| compound | functional | emission energy E_em of Mn²⁺ [eV] |
|---|---|---|
| okayamalite (Ca2SiB2O7) | a hybrid's calculation of manganese's light (HSE06 ΔSCF on r2SCAN+U's structure, scaled to measurement) | 2.13 |